Calculated properties

- pyrochlore V2Lu2O7, +1.2% uniaxial strain along [110]: r2SCAN magnetic moment 0.2 μB/atom [measured: V2Lu2O7 (Fd-3m): net moment = 0.176 μB/atom (at 5 K, by magnetisation measurements, on a polycrystal)]
- Mn2F7 in P-1: HSE06 computed least direct gap 4.22 eV
- V4Cr3Rh in P4/mmm: r2SCAN magnetic moment 0.1 μB/atom
- Eu3ReO9B in P63: r2SCAN computed band gap with spin-orbit coupling 0.00 eV
- Zn3Pt2Sc3 in P-62m: r2SCAN states at the Fermi level 0.61 per eV per atom
- SnLa in Cmcm, +4.5% shear strain between [100] and [010]: SCAN+rVV10 density of states within about 0.2 eV of the Fermi level 0.750 states/eV per atom, mean Fermi velocity 3.577 10⁵ m/s
- YAl2CNO in R-3m: PBEsol bulk modulus 172 GPa
- (100)-oriented ordered CdTe0.875Se0.125 surface in F-43m, terminated by half a plane of Cd, with 4 Te beneath, from the bulk band edges: HSE06 surface electron affinity 4.1 eV
- In4N3As in Pmm2: HSEsol lowest optical phonon at the zone centre (negative if imaginary) 64.33 cm⁻¹
- InAs2Se6 in C2/c: r2SCAN+rVV10 mean Bader charge (In) 1.11 e, mean Bader charge (As) 0.55 e, mean Bader charge (Se) -0.37 e
- Tl2BiW3O12 in R-3m: HSE06 computed band gap 0.3 eV
- C6H4Au2Cl6N2S2 in C2/c: r2SCAN+rVV10 mean Bader basin volume (Au) 19.2 Å³, mean Bader basin volume (C) 10.8 Å³, mean Bader basin volume (N) 11.2 Å³, mean Bader basin volume (H) 5.2 Å³, mean Bader basin volume (S) 24.3 Å³, mean Bader basin volume (Cl) 30.5 Å³
- CuMnCaC in P4/nmm: r2SCAN elastic constant (C11) 185 GPa, elastic constant (C12) 84.1 GPa, elastic constant (C13) 31.2 GPa, elastic constant (C33) 152 GPa, elastic constant (C44) 15.2 GPa, elastic constant (C66) 106 GPa
- Sr2Si5N8 in Cc: r2SCAN+U ΔSCF, scaled to measurement estimated energy of Ce³⁺'s lowest 4f-5d absorption 2.98 eV
- V2ZnK2O7 in P42/mnm, temperature: 300: Boltzmann equation in r2SCAN+U mean width of the phonons, as a share of their frequency, at 300 K by the Boltzmann equation in r2SCAN+U 10.47 %
- SnPd3Sr in Imma: r2SCAN permittivity at 633 nm (ε1) 0.44, permittivity at 633 nm (ε2) 15
- SnBe2SiP4 in I-4: r2SCAN highest mode slope 12.3 cm-1/GPa, highest mode Gruneisen parameter 1.82, least Gruneisen parameter of modes from 50 cm-1 -0.5, bulk modulus 88 GPa
- chlorothionite (K2CuSO4Cl2): r2SCAN energy above hull 0.0 meV/atom, cohesive energy 3.93 eV/atom, density 2.66 g/cm³ [measured: density = 2.67 g/cm³ (chlorothionite, synthetic, specific gravity)]
- ZnSnAsP in I212121: GLLB-SC hole mass (harmonic mean over directions) 0.118 m_e
- Sr2Pd4Ge3Bi in P-4m2: r2SCAN absorption of a small sphere in water (400 to 700 nm) 34 μm²/μm³, absorption of a small sphere in water (700 to 1350 nm) 4.4 μm²/μm³
- Pd3S4 in Fd-3m: r2SCAN shear modulus 28.5 GPa, Young's modulus 78.9 GPa, Poisson ratio 0.38, density 5.87 g/cm³, hydrostatic bulk modulus 114 GPa, universal anisotropy index 0.00
- Cu2ZnSiTe4(001) covered by PrMg2(100): r2SCAN+rVV10 (remark: this method failed a lab check: work of separation) work of separation 2.13 J/m²
- Cd2HgS3 in Cmc21, Cd self-interstitial, in the growth that favours it most: r2SCAN+rVV10 with HSE06 band edges (remark: further charges may be stable) formation energy with Fermi level at valence band top (charge +2) -0.59 eV, formation energy with Fermi level at valence band top (charge 0) 2.02 eV
- BeAu2 in I4/mmm: r2SCAN bulk modulus 152 GPa